* Rb2RuO2Cl4 in I4/mmm, fixed Cs2RuO2Cl4 cell: DFT (PBEsol) (remark: without LO-TO splitting) highest Γ-point phonon frequency 897 cm-1
* CuGaSi2P4 in I-42m: HSE06+D3 (remark: without LO-TO splitting) highest Γ-point phonon frequency 538 cm-1
* BaNdCuO2(BO3) in P4bm: r2SCAN meta-GGA (remark: without LO-TO splitting) highest Γ-point phonon frequency 1250 cm-1
* Ba3FeNb2O9 in C2/m: r2SCAN+U (remark: without LO-TO splitting) highest Γ-point phonon frequency 784 cm-1
* MgAu2SiSe4 in I-42m: vdW-DF-cx (remark: without LO-TO splitting) highest Γ-point phonon frequency 384 cm-1
* Co3Pt5 in Cmmm: r2SCAN meta-GGA (remark: without LO-TO splitting) highest Γ-point phonon frequency 224 cm-1
* La3Gd5O12 in I212121: r2SCAN meta-GGA (remark: without LO-TO splitting) highest Γ-point phonon frequency 551 cm-1
* LaCu3Te3 in R-3: r2SCAN+rVV10 (remark: without LO-TO splitting) highest Γ-point phonon frequency 177 cm-1
* MgHg2ZnTe4 in P3m1, +1.12% shear deformation between [11-20] and [0001]: HSE06 hybrid DFT (remark: without LO-TO splitting) highest Γ-point phonon frequency 261 cm-1
* HP-LaPdSn, +4.5% axial strain in the [11-20] direction: r2SCAN meta-GGA (remark: without LO-TO splitting) highest Γ-point phonon frequency 165 cm-1
* chalcopyrite ZnGeP2, (110) plane strained biaxially by +1%, remaining dimensions unchanged: DFT (PBEsol) (remark: without LO-TO splitting) highest Γ-point phonon frequency 376 cm-1 [measured: unstrained ZnGeP2 (I-42d): highest zone-centre phonon 399 cm⁻¹ (optical phonon spectroscopy)]
* CsNa3S2 in P-4m2: DFT (PBEsol) (remark: without LO-TO splitting) highest Γ-point phonon frequency 206 cm-1